Calculations on a Ba<sub>Hf</sub>-Mg<sub>Hf</sub> pair in monoclinic HfO<sub>2</sub> with DFT-r2SCAN (remark: the host may rearrange around Ba_Hf–Mg_Hf(0); the host may rearrange around Ba_Hf–Mg_Hf(-2)) yield a (0/2−) thermodynamic transition level above the valence band edge of 0.45 eV.
With DFT-r2SCAN, we obtain for cubic AlGaCo<sub>2</sub> (space group Fm-3m) (remark: metallic, and in good metals electrons carry most of the heat) an electronic thermal conductivity from the Wiedemann–Franz law at 300 K of 150 W/(m·K), a ratio of bulk modulus to shear modulus of 1.51, a v<sub>l</sub> of 6.58 km/s, a S-wave velocity V<sub>S</sub> of 3.90 km/s, an average sound speed v<sub>avg</sub> of 4.32 km/s, a T<sub>Debye</sub> of 569 K and a glass limit of κ<sub>lat</sub> of 1.6 W/(m·K).
Calculations on interstitial chlorine (Cl<sub>i</sub>) diffusion in GaInAs<sub>2</sub> (ordered zinc-blende, +1 charge state) with RPA+ on HSE06's orbitals (remark: The program warned of gap_may_close; not checked against measurements) yield an E<sub>mig</sub> (within the (0 0 1) plane) of 1.18 eV.
Calculations on P4/mmm MnAl(001) on I-42d ZnSnSb2(100) with r2SCAN+rVV10 (remark: this method failed a lab check: work of separation) yield a work per unit area to separate the interface into two free surfaces of 1.78 J/m^2.
Calculations on orthorhombic Pt<sub>6</sub>VTa (space group Cmmm) (+2.4% biaxial strain in the (001) plane) with MS-PBEl yield a D(E) averaged from about 0.2 eV below to about 0.2 eV above E<sub>F</sub> of 0.597 states/eV per atom, a spin polarisation near the Fermi level of 23.69 %, a maximum spin magnetic moment on a single atom of 1.389 μ_B, an E(ε) − E(0) of 27.45 meV/atom and a mean in-plane stress σ<sub>∥</sub> (positive = tensile) of 11.94 GPa.
With r2SCAN+rVV10, we obtain for Ta(111) grown on BaNb<sub>2</sub>O<sub>6</sub>(021) (remark: this method failed a lab check: work of separation) a work per unit area to separate the interface into two free surfaces of 1.35 J/m^2.
Calculations on monoclinic Pb<sub>2</sub>ZnS<sub>2</sub>Se (space group C2) with r2SCAN0 yield a calculated VBM–CBM gap of 1.7 eV.
With DFT-r2SCAN, we obtain for hexagonal AgLa<sub>3</sub>SiS<sub>7</sub> (space group P6<sub>3</sub>) a bulk elastic modulus of 66 GPa.
With r2SCAN+U, we obtain for monoclinic MnCu<sub>2</sub>LiCl<sub>6</sub> (space group C2/c) a nearest-neighbour Cu–Cl distance of 2.24 Å, a nearest-neighbour Mn–Cl distance of 2.50 Å and a nearest-neighbour Li–Cl distance of 2.52 Å.
Calculations on orthorhombic Ga<sub>3</sub>Ir<sub>3</sub>Ti<sub>2</sub>HfMg<sub>3</sub> (space group Imm2) with revTPSS (remark: doubtful) yield an electron band mass of 2.14 m_e.
With DFT-r2SCAN, we obtain for orthorhombic NiSbAs (space group Pmn2<sub>1</sub>) a V<sub>zz</sub>(Ni) of 0.64 ×10²¹ V/m², an electric field gradient asymmetry η at the nickel nucleus of 0.15, an unsigned quadrupole coupling constant (QCC) of Ni of 2.52 MHz, a highest-frequency Ni NQR line of 1.26 MHz, a V<sub>zz</sub>(Sb) of 8.06 ×10²¹ V/m² and an electric field gradient asymmetry η at the antimony nucleus of 0.65.
With DFT-r2SCAN, we obtain for triclinic AcBN<sub>2</sub> (space group P-1) a nearest-neighbour B–N distance of 1.44 Å and a nearest-neighbour Ac–N distance of 2.52 Å.
With DFT-HSE06, we obtain for the Bi 4f7/2 XPS peak of rhombohedral Bi<sub>2</sub>GeTe<sub>4</sub> (space group R-3m) a core-electron binding energy (CEBE) measured from the VB top of 156.16 eV.
With BEEF-vdW, we obtain for lacunar spinel GaV4Se8 (space group F-43m) a net spin moment of 0.4 μB per atom. Experiment gives GaV4Se8 (rhombohedral distorted lacunar spinel, R3m) a saturation moment per atom of 0.06538 μB (1.8 K, SQUID magnetometry).
Calculations on amorphous Ge<sub>45</sub>S<sub>55</sub> (at.%) with r2SCAN+rVV10 (remark: a learned potential made the glass) yield an isochoric specific heat capacity from harmonic phonons at 100 K of 0.276 J/g·K, an isochoric specific heat capacity from harmonic phonons at 150 K of 0.357 J/g·K, an isochoric specific heat capacity from harmonic phonons at 200 K of 0.404 J/g·K, an isochoric specific heat capacity from harmonic phonons at 250 K of 0.432 J/g·K, an isochoric specific heat capacity from harmonic phonons at 300 K of 0.449 J/g·K and an isochoric specific heat capacity from harmonic phonons at 400 K of 0.468 J/g·K.
Calculations on trigonal Mo<sub>2</sub>WTaN<sub>4</sub> (space group P-3m1) (at 6 GPa) with DFT-r2SCAN yield a ΔV/V<sub>0</sub> of -1.544 %.
With DFT-r2SCAN, we obtain for orthorhombic Cu<sub>3</sub>CaSr (space group Cmcm) a per-atom electron population of the occupied Cu(3d) states of 9.9 and a Cu 3d-band center vs. E<sub>F</sub> (occupied states) of -2.96 eV.
Calculations on alpha-Mg<sub>2</sub>GeO<sub>4</sub> with DFT-r2SCAN yield an rms displacement of Mg along the a axis at 298 K of 0.077 Å, an rms displacement u<sub>rms</sub> of Mg along [010] at T = 298 K of 0.074 Å, an rms displacement of Mg along c at 298 K of 0.072 Å, an rms displacement of Ge along the a axis at 298 K of 0.066 Å, an rms displacement u<sub>rms</sub> of Ge along [010] at T = 298 K of 0.066 Å and an rms displacement of Ge along c at 298 K of 0.053 Å.
Calculations on InNi$_4$Zn (space group C2/m) with DFT-r2SCAN yield a L* (CIELAB colour) of 76, a redness (a*) of 2, a b* of 6 and a chroma C* of 7.
Calculations on NaGdCu2F8 (space group I422) with DFT-r2SCAN yield an E<sub>f</sub> of -2.9 eV atom⁻¹.
With DFT-r2SCAN, we obtain for tetragonal Rb<sub>4</sub>Ge<sub>9</sub> (space group I4mm) an average volume per atom of 34 Å3/atom.
With MS-PBEl, we obtain for Ba5SrB2P2O6 (space group P-6m2) an E<sub>f</sub> of -2.3 eV atom⁻¹.
With DFT-r2SCAN, we obtain for tetragonal CdBi<sub>2</sub>O<sub>4</sub> (space group I4<sub>1</sub>/amd) a ratio of bulk modulus to shear modulus of 1.70, a v<sub>l</sub> of 2.74 km/s, a S-wave velocity V<sub>S</sub> of 1.58 km/s, an average sound speed v<sub>avg</sub> of 1.75 km/s, a T<sub>Debye</sub> of 200 K and a glass limit of κ<sub>lat</sub> of 0.48 W/(m·K).
Calculations on KLuS<sub>2</sub>(10-14) grown on tetragonal BaTiO<sub>3</sub>(210) with r2SCAN+rVV10 yield a work per unit area to separate the interface into two free surfaces of 1.55 J/m^2, a shortest film–substrate distance of 2.20 Å and an interface dipole of 0.322 eV.
With MS-PBEl, we obtain for monoclinic YLaO<sub>3</sub> (space group C2/m) (remark: doubtful) an electron band mass of 1.34 m_e.
Calculations on rhombohedral Sb<sub>10</sub>Se<sub>3</sub> (space group R-3m) with r2SCAN+rVV10 yield a bulk elastic modulus of 39 GPa.
With r2SCAN+rVV10, we obtain for AlOCl on SiH an interface binding energy of 7.24 meV Å⁻², an interlayer separation of 2.72 Å and an interface dipole of -0.0459 eV.
With r2SCAN+rVV10, we obtain for triclinic LiSeBr<sub>4</sub> (space group P-1) an average volume per atom of 27 Å3/atom.
With DFT-r2SCAN, we obtain for Ca2GaIrO6 (space group P21/c) a largest sphere-integrated spin magnetisation of 0.78 μ_B and a stabilization energy of the best altermagnetic state over the best competing magnetic state of -18 meV per magnetic atom.
With DFT-r2SCAN, we obtain for monoclinic ZnMgCaP<sub>2</sub> (space group P2/m) a net spin moment of 0.0 μB per atom.
With DFT-HSE06, we obtain for Y2NiAl4Ge2 (space group I4/mmm) (-3.6% biaxial strain in the (110) plane) a D(E) averaged from about 0.2 eV below to about 0.2 eV above E<sub>F</sub> of 0.277 states/eV per atom.
With rSCAN, we obtain for rhombohedral Pd<sub>3</sub>Se<sub>2</sub> (space group R32) (at 5 GPa) a D(E) averaged from about 0.2 eV below to about 0.2 eV above E<sub>F</sub> of 0.347 states/eV per atom.